DFT results

compound  symmetry  theory  result  measured
Ta4Ru5Al  P4/mmm  r2SCAN meta-GGA  electric field gradient V_zz at Al -0.80 ×10²¹ V/m²; asymmetry parameter of the electric field gradient at Al 0.00; modulus of the aluminum nuclear quadrupole coupling e²Qq/h 2.84 MHz; highest NQR transition frequency for Al 0.853 MHz  -
Mg2MnPd6  No. 136  r2SCAN meta-GGA  electric field gradient V_zz at Mg -0.28 ×10²¹ V/m²; asymmetry parameter of the electric field gradient at Mg 0.72; modulus of the magnesium nuclear quadrupole coupling e²Qq/h 1.36 MHz; highest NQR transition frequency for Mg 0.376 MHz; electric field gradient V_zz at Mn 1.44 ×10²¹ V/m²; asymmetry parameter of the electric field gradient at Mn 0.73  -
GaBr3  P21/c  r²SCAN+rVV10  electric field gradient V_zz at Ga -9.80 ×10²¹ V/m²; asymmetry parameter of the electric field gradient at Ga 0.68; modulus of the gallium nuclear quadrupole coupling e²Qq/h 40.5 MHz; highest NQR transition frequency for Ga 21.8 MHz  -
TaNb2Te2Se4  P3m1  r²SCAN+rVV10  electric field gradient V_zz at Ta -19.9 ×10²¹ V/m²; asymmetry parameter of the electric field gradient at Ta 0.00; modulus of the tantalum nuclear quadrupole coupling e²Qq/h 1524 MHz; highest NQR transition frequency for Ta 327 MHz  -
Ba2NpO6Ti  No. 225  r²SCAN+U  electric field gradient V_zz at Ba 0.00 ×10²¹ V/m²; electric field gradient V_zz at Ti 0.00 ×10²¹ V/m²; electric field gradient V_zz at O 0.72 ×10²¹ V/m²; asymmetry parameter of the electric field gradient at O 0.00; modulus of the oxygen nuclear quadrupole coupling e²Qq/h 0.445 MHz; highest NQR transition frequency for O 0.133 MHz  -
TiCuAs2  P4/nmm  r2SCAN meta-GGA  electric field gradient V_zz at Ti -0.82 ×10²¹ V/m²; asymmetry parameter of the electric field gradient at Ti 0.00; modulus of the titanium nuclear quadrupole coupling e²Qq/h 4.89 MHz; highest NQR transition frequency for Ti 1.05 MHz; electric field gradient V_zz at Cu 0.89 ×10²¹ V/m²; asymmetry parameter of the electric field gradient at Cu 0.00  -
AlGeHf4N2  No. 187  r2SCAN meta-GGA  electric field gradient V_zz at Al -4.47 ×10²¹ V/m²; asymmetry parameter of the electric field gradient at Al 0.00; modulus of the aluminum nuclear quadrupole coupling e²Qq/h 15.9 MHz; highest NQR transition frequency for Al 4.76 MHz; electric field gradient V_zz at Ge -16.7 ×10²¹ V/m²; asymmetry parameter of the electric field gradient at Ge 0.00  -
C14H16CoN6O4S2  P-1  r²SCAN+rVV10  electric field gradient V_zz at Co -12.4 ×10²¹ V/m²; asymmetry parameter of the electric field gradient at Co 0.79; modulus of the cobalt nuclear quadrupole coupling e²Qq/h 126 MHz; highest NQR transition frequency for Co 25.2 MHz; electric field gradient V_zz at S 21.7 ×10²¹ V/m²; asymmetry parameter of the electric field gradient at S 0.10  -
AsCu3S3Se  No. 8  r2SCAN meta-GGA  electric field gradient V_zz at As -2.11 ×10²¹ V/m²; asymmetry parameter of the electric field gradient at As 0.29; modulus of the arsenic nuclear quadrupole coupling e²Qq/h 15.9 MHz; highest NQR transition frequency for As 8.06 MHz; electric field gradient V_zz at Se 44.6 ×10²¹ V/m²; asymmetry parameter of the electric field gradient at Se 0.08  -
betaII-Li3O4V  -  r2SCAN meta-GGA  electric field gradient V_zz at V 1.19 ×10²¹ V/m²; asymmetry parameter of the electric field gradient at V 0.03; modulus of the vanadium nuclear quadrupole coupling e²Qq/h 1.49 MHz; highest NQR transition frequency for V 0.320 MHz  quadrupole coupling = 1.44 MHz (for V, for ⁵¹V, at room temperature, by nuclear magnetic resonance, on a single crystal)
AlBBaF2O3  No. 190  r2SCAN meta-GGA  electric field gradient V_zz at O 6.52 ×10²¹ V/m²; asymmetry parameter of the electric field gradient at O 0.29; modulus of the oxygen nuclear quadrupole coupling e²Qq/h 4.04 MHz; highest NQR transition frequency for O 1.19 MHz; electric field gradient V_zz at F 4.66 ×10²¹ V/m²; asymmetry parameter of the electric field gradient at F 0.00  -
GaInIr  No. 62  r2SCAN meta-GGA  electric field gradient V_zz at In -5.03 ×10²¹ V/m²; asymmetry parameter of the electric field gradient at In 0.44; modulus of the indium nuclear quadrupole coupling e²Qq/h 93.9 MHz; highest NQR transition frequency for In 15.4 MHz; electric field gradient V_zz at Ga -4.90 ×10²¹ V/m²; asymmetry parameter of the electric field gradient at Ga 0.40  -
FNaNb2O6Sr  No. 119  r2SCAN meta-GGA  electric field gradient V_zz at F 3.22 ×10²¹ V/m²; asymmetry parameter of the electric field gradient at F 0.00  -
F9K5O4U2  No. 15  r2SCAN meta-GGA  electric field gradient V_zz at U 95.2 ×10²¹ V/m²; asymmetry parameter of the electric field gradient at U 0.30  -
AuCl2Cs  No. 166  r²SCAN+rVV10  electric field gradient V_zz at Cs 8.78 ×10²¹ V/m²; asymmetry parameter of the electric field gradient at Cs 0.00; modulus of the cesium nuclear quadrupole coupling e²Qq/h 0.728 MHz; highest NQR transition frequency for Cs 0.156 MHz; electric field gradient V_zz at Cl 17.6 ×10²¹ V/m²; asymmetry parameter of the electric field gradient at Cl 0.00  -
PSi2Zr6  No. 189  r2SCAN meta-GGA  electric field gradient V_zz at Si 2.28 ×10²¹ V/m²; asymmetry parameter of the electric field gradient at Si 0.00; electric field gradient V_zz at P -2.24 ×10²¹ V/m²; asymmetry parameter of the electric field gradient at P 0.00  -
ordered Mg0.5Zn0.5Pt  No. 139  r2SCAN meta-GGA  electric field gradient V_zz at Mg -0.78 ×10²¹ V/m²; asymmetry parameter of the electric field gradient at Mg 0.00; modulus of the magnesium nuclear quadrupole coupling e²Qq/h 3.76 MHz; highest NQR transition frequency for Mg 1.13 MHz; electric field gradient V_zz at Zn -2.21 ×10²¹ V/m²; asymmetry parameter of the electric field gradient at Zn 0.00  -
CuPd6Zn  No. 123  r2SCAN meta-GGA  electric field gradient V_zz at Cu -0.12 ×10²¹ V/m²; asymmetry parameter of the electric field gradient at Cu 0.00; modulus of the copper nuclear quadrupole coupling e²Qq/h 0.615 MHz; highest NQR transition frequency for Cu 0.308 MHz; electric field gradient V_zz at Zn -0.23 ×10²¹ V/m²; asymmetry parameter of the electric field gradient at Zn 0.00  -
InLaOP  No. 166  r2SCAN meta-GGA  electric field gradient V_zz at La 2.47 ×10²¹ V/m²; asymmetry parameter of the electric field gradient at La 0.00; modulus of the lanthanum nuclear quadrupole coupling e²Qq/h 12.3 MHz; highest NQR transition frequency for La 2.64 MHz; electric field gradient V_zz at In -10.1 ×10²¹ V/m²; asymmetry parameter of the electric field gradient at In 0.00  -
AsPd6Zn2  No. 136  r2SCAN meta-GGA  electric field gradient V_zz at Zn -2.59 ×10²¹ V/m²; asymmetry parameter of the electric field gradient at Zn 0.80; modulus of the zinc nuclear quadrupole coupling e²Qq/h 7.63 MHz; highest NQR transition frequency for Zn 2.08 MHz; electric field gradient V_zz at As 3.59 ×10²¹ V/m²; asymmetry parameter of the electric field gradient at As 0.69  -
BaLaZn10  Pmmm  r2SCAN meta-GGA  electric field gradient V_zz at Ba 3.23 ×10²¹ V/m²; asymmetry parameter of the electric field gradient at Ba 0.83; modulus of the barium nuclear quadrupole coupling e²Qq/h 18.4 MHz; highest NQR transition frequency for Ba 10.2 MHz; electric field gradient V_zz at La 1.71 ×10²¹ V/m²; asymmetry parameter of the electric field gradient at La 0.31  -
In3SnTe4  I4/mmm  r²SCAN+rVV10  electric field gradient V_zz at Sn -1.10 ×10²¹ V/m²; asymmetry parameter of the electric field gradient at Sn 0.00  -
Ru3Sc4Si  No. 123  r2SCAN meta-GGA  electric field gradient V_zz at Si -1.55 ×10²¹ V/m²; asymmetry parameter of the electric field gradient at Si 0.00  -
AlPt2Ta  No. 123  r2SCAN meta-GGA  electric field gradient V_zz at Ta 5.82 ×10²¹ V/m²; asymmetry parameter of the electric field gradient at Ta 0.00; modulus of the tantalum nuclear quadrupole coupling e²Qq/h 446 MHz; electric field gradient V_zz at Al 0.10 ×10²¹ V/m²; asymmetry parameter of the electric field gradient at Al 0.00  -